Computed values

## Ba2ZrTiO6 (space group Fm-3m), -1.5% uniaxial strain along [111]
DFT (r2SCAN) results
energy relative to the unstrained structure: 2.636 meV atom⁻¹
uniaxial tensile stress (negative in compression): -4.118 GPa

## Cd2CaNa2Te4 (space group C2/m)
DFT (r2SCAN) results
direction-averaged hole mass mh (harmonic mean): 0.492 m0

## MoTa2Se4S2 (space group P3m1)
hybrid DFT (HSE06) results
maximum absolute local magnetic moment on Ta (atomic-sphere integration): 0.46 μB

## GaCoTeO6 (space group P4_2nm)
r2SCAN+U shifted to the HSE06 gap results
absorption threshold for vertical transitions at α = 1 μm⁻¹: 4.08 eV
theoretical optical absorption onset relative to Eg: 0.80 eV
absorption threshold for vertical transitions at α = 10 μm⁻¹: 4.41 eV
coefficient of direct absorption for 589 nm light: 0.00 per μm
ideal PCE at 0.5 μm absorber thickness (direct transitions only): 0.2 %

## Pa-3 PtAs2(100) on Fm-3m CsF(100)
r2SCAN+rVV10 with HSE06 band edges results
VBM of PtAs2 relative to CsF: 1.97 eV

## RbCrUO9N (space group P2_1/c)
DFT (r2SCAN) results
density of states effective mass for electrons: 13 m0
effective density of states in the conduction band at 300 K: 1.2e+21 cm⁻³
gap to the next-higher conduction band: 0.00 eV
effective mass of holes: 9.1 m0
hole DOS mass mdh: 6.1 m0
effective density of states for holes at T = 300 K: 3.8e+20 cm⁻³

## (211) InBP2 surface (space group I-42d)
r2SCAN+rVV10 results
γ_surf: 1.16 J m-2

## CrB-type NiPr
DFT (r2SCAN) results
r²SCAN fraction of the positive part of CTE(300 K) compensated by modes with γi < 0: 1 %
αV/3 at 300 K (r2SCAN, full QHA): 15.8 10⁻⁶/K

## PdPtS2 (space group Pmmm), at 600 K
DFT (r2SCAN) results
intragrain lattice thermal conductivity along a for a grain size of 100 nm: 12 W/m-K
phonon thermal conductivity in the b direction inside one 100 nm grain: 17 W/m-K
c-axis lattice thermal conductivity of a single 100 nm grain: 11 W/m-K

## indium metaphosphate (InP3O9) (space group Cc), holes
r2SCAN + SOC results
remark: The holes are so heavy that they may hop rather than move in bands, which the calculation assumes
Seebeck coefficient at 900 K and a carrier concentration of 1e+18 cm⁻³: 837 μV/K
Seebeck coefficient at 900 K and a carrier concentration of 1e+19 cm⁻³: 639 μV/K
Seebeck coefficient at 900 K and a carrier concentration of 1e+20 cm⁻³: 441 μV/K
Seebeck coefficient at 900 K and a carrier concentration of 1e+21 cm⁻³: 243 μV/K

## Ag3PS4 (space group I-42m), -1% biaxial strain in the (001) plane
GW (G0W0 from HSE06) results
theoretical minimum vertical band gap: 2.756 eV
experimental value: unstrained Ag3PS4 (Pmn21): band gap = 2.43 eV (powder, diffuse reflectance)

## Mo2NCl7 (space group P-1)
r2SCAN+U+rVV10 results
stiffness coefficient c45: -0.1 GPa
stiffness coefficient c46: 0.6 GPa
stiffness coefficient c56: 0.0 GPa

## MgHgS2 (space group P3m1), La on Hg's site, in the growth that favours it most
r2SCAN with HSE06 band edges results
formation energy E_f of the defect with charge +1 for a Fermi level at the top of the valence band: 0.01 eV
formation energy E_f of the defect with charge 0 for a Fermi level at the top of the valence band: 1.72 eV
formation energy E_f of the defect with charge -1 for a Fermi level at the top of the valence band: 4.11 eV

## AgAcO3 (space group Pnma)
DFT (r2SCAN) results
bulk elastic modulus: 97 GPa

## Rb2CeCuF8 (space group P-1)
r2SCAN+U results
Cu quadrupolar coupling magnitude: 79.4 MHz
highest pure quadrupole resonance frequency of copper: 39.8 MHz

## VTl3Na3Cl8 (space group R-3m)
r2SCAN+U+rVV10 results
μ_V: 2.53 μB

## Cd0.125Mg0.875GeAs2 (space group I-42d), disordered solid solution
r2SCAN+rVV10 results
average cadmium–arsenic nearest-neighbour (NN) separation: 2.64 angstrom
average magnesium–arsenic nearest-neighbour (NN) separation: 2.61 angstrom

## TiTeO3F2 (space group P2_1/m)
r2SCAN+rVV10 shifted to the HSE06 gap results
long-wavelength index of refraction: 2.00
high-frequency relative permittivity: 4.00
refractive index at a wavelength of 589 nm: 2.06
birefringence in the long-wavelength limit: 0.209
birefringence (λ = 589 nm): 0.234
Abbe's number: 23

## Cu4CoI5 (space group P1)
DFT (r2SCAN) results
E_f: -0.11 eV/atom

## Pt (001)/Ga2O3 (01−12) (corundum structure) stack
r2SCAN+rVV10 results
remark: this method failed a lab check: a work of adhesion's change between two substrates
work of interfacial separation per unit area: 1.69 J m-2
min(W_sep, 2γ_metal): 1.69 J m-2
wetting angle θ: 109 °

## ordered Ta0.5Nb1.5GaB (space group Cm)
DFT (PBEsol) results
average volume per atom: 14.8 A^3/atom

## MgAl2GeO6 (space group P-3m1)
HSE06+D3 results
theoretical minimum vertical band gap: 1.699 eV

## scandium(III) telluride (Sc2Te3) (space group Fddd)
r2SCAN+rVV10 results
theoretical lowest direct bandgap: 0.24 eV
theoretical energy gap including spin-orbit interaction: 0.00 eV

## AgLiTeBr6 (space group R3)
r2SCANh results
remark: doubtful: it includes the strain energy of another functional's geometry
energy relative to the composition-weighted average of Ag2TeBr6 and Li2TeBr6 in their R-3 forms: 1.951 meV atom⁻¹